First-principles data

* orthorhombic Ga5Ca3(001) [Cmcm], terminated by Ca over Ga and, on the other side, terminated by CaGa over Ca: r²SCAN mean surface energy γ 0.86 J/m2, average tensile surface stress (τ11 + τ22)/2 0.7 N/m
* orthorhombic scandium(III) telluride (001) covered by face-centered cubic platinum(110): r²SCAN+rVV10 with HSE06 band edges (remark: this method failed a lab check: a barrier's change between two metals on one substrate) n-SBH 0.29 eV, p-SBH 0.04 eV
* monoclinic Nb2ScO6 [P21/c], point defect V_O^0, 4e site (0.44, 0.2, 0.64), under O-rich conditions: r²SCAN unrelaxed E_form 6.57 eV
* farringtonite Mg3(PO4)2 [P21/c]: r²SCAN pressure derivative of the band gap 63.0 meV/GPa, calculated band gap volume deformation potential -4.84 eV, calculated change in the smallest direct energy gap per unit volumetric strain -4.92 eV, modulus of hydrostatic compression 76.9 GPa; vs experiment: bulk modulus 81.6 GPa (chopinite (Mg-sarcopside), Mg3(PO4)2-II, powder, 300 K, synchrotron energy-dispersive XRD)
* orthorhombic AlMg2NaTe4 [Pmn21]: r²SCAN+rVV10 minimum aluminum–tellurium bond distance d_min 2.61 Å, minimum magnesium–tellurium bond distance d_min 2.79 Å, minimum sodium–tellurium bond distance d_min 3.02 Å
* BiICl2 [C2/m]: r²SCAN+rVV10 hole effective mass at 9° from [101] 1.2 m₀, effective mass of holes in the b direction 1.8 m₀, hole effective mass at 6° from [10−1] 1.8 m₀
* InSbSe2 [R-3m]: r²SCAN+rVV10 density of states at the Fermi level with spin-orbit coupling 0.04 per eV per atom
* CsMnPO4 [Pna21]: HSE06 maximum absolute site-projected moment within Mn spheres 4.06 μ_B
* tetragonal La2Sb [I4/mmm]: r²SCAN+rVV10 resistivity × MFP, worst axis 52.2 ×10⁻¹⁶ Ω m², spin polarization of the current 26 %
* Na2PtH6 [Fm-3m], interstitial H, in equilibrium with the phases into which the crystal would decompose: r²SCAN with HSE06 band edges defect formation energy with EF halfway between the VBM and CBM 1.21 eV
* m-HfO2, Mg_Hf-Ca_Hf pair: r²SCAN (remark: the host may rearrange around Ca_Hf–Mg_Hf(-2); Ca_Hf–Mg_Hf(-4) may not be converged) (2−/4−) charge transition level above the VBM 1.20 eV
* D022 Al3Ta [I4/mmm], under biaxial strain of +2% in the (001) plane: HISS+SOC lowest zone-center optical phonon frequency (negative if imaginary) 166.4 cm^-1
* monoclinic Np2Tl3NaTe6 [C2/m]: r²SCAN+rVV10 occupation n_6s per Tl atom 1.9, band center ε_6s − E_VBM of occupied Tl states -4.48 eV, occupation n_6p per Tl atom 1.1, occupation n_6d per Np atom 2.3, occupation n_5f per Np atom 4.0, band center ε_5f − E_VBM of occupied Np states -1.02 eV
* In0.5625Al0.125Ga0.3125As/AlAs0.5625Sb0.4375 on InP(001): HSE06 with spin–orbit coupling band offset CBM(AlAs0.5625Sb0.4375) − CBM(In0.5625Al0.125Ga0.3125As) 0.739 eV, band offset VBM(In0.5625Al0.125Ga0.3125As) − VBM(AlAs0.5625Sb0.4375) 0.0429 eV, calculated Eg(In0.5625Al0.125Ga0.3125As) 0.771 eV, calculated Eg(AlAs0.5625Sb0.4375) 1.55 eV
* Ta5Nb3 [P4/mmm]: r²SCAN cell parameter a 3.305 Å, length of lattice vector c 13.23 Å, density ρ 13.60 g/cm3, average nearest-neighbor distance ⟨dNN⟩ 2.858 Å, shortest center-to-vertex distance in the Nb coordination polyhedron 2.856 Å, first-shell Nb bond distance (max.) 2.864 Å
* triclinic LiCoPO4F [P-1]: r²SCAN+U E_hull 18 meV/atom, density ρ 3.50 g/cm3